Calculated properties

- MnB4 [Immm], +2.4% biaxial strain in the (100) plane: PBEsol+DMFT electronic specific heat coefficient C$_{el}$/T 8.690 mJ/(mol K²)
- Pt3Ni4Cu [I4/mmm], at 10 GPa: PBEsol+DMFT electronic specific heat coefficient C$_{el}$/T 48.776 mJ/(mol K²)
- Mg$_{2}$RuGa$_{3}$ [R$\bar{3}$m]: PBEsol+DMFT electronic specific heat coefficient C$_{el}$/T 4.866 mJ/(mol K²)
- W$_{6}$PtRh [P4/mmm]: PBEsol+DMFT electronic specific heat coefficient C$_{el}$/T 17.760 mJ/(mol K²)
- B20 manganese monosilicide (MnSi) [P2$_{1}$3], under 15 GPa: PBEsol+DMFT electronic specific heat coefficient C$_{el}$/T 8.800 mJ/(mol K²); vs experiment: MnSi (P213) at ambient pressure: Sommerfeld coefficient 38 mJ/(mol K²) (early sample of moderate quality, heat capacity)
- OsNi12Ga3 [P4/mmm]: PBEsol+DMFT electronic specific heat coefficient C$_{el}$/T 53.90 mJ/(mol K²)
- Y$_{3}$Ni$_{2}$Ag$_{3}$ [P$\bar{6}$2m]: PBEsol+DMFT electronic specific heat coefficient C$_{el}$/T 13.928 mJ/(mol K²)
- Mo$_{3}$Nb [Cmcm]: PBEsol+DMFT electronic specific heat coefficient C$_{el}$/T 6.776 mJ/(mol K²)
- dichromium boride (Cr2B) [I4/mcm]: PBEsol+DMFT electronic specific heat coefficient C$_{el}$/T 8.031 mJ/(mol K²); vs experiment: Cr2B (Fddd): Sommerfeld coefficient 11.1 mJ/(mol K²) (from 2 to 10 K, from the heat capacity, on a polycrystal)
- Ti2WCo3Ge3 [Amm2]: PBEsol+DMFT electronic specific heat coefficient C$_{el}$/T 23.751 mJ/(mol K²)
- Ti$_{2}$NbCu$_{12}$ [I4/m], under 15 GPa: PBEsol+DMFT electronic specific heat coefficient C$_{el}$/T 24.13 mJ/(mol K²)
- SrIrFeGe$_{2}$ [F222]: PBEsol+DMFT electronic specific heat coefficient C$_{el}$/T 22.965 mJ/(mol K²)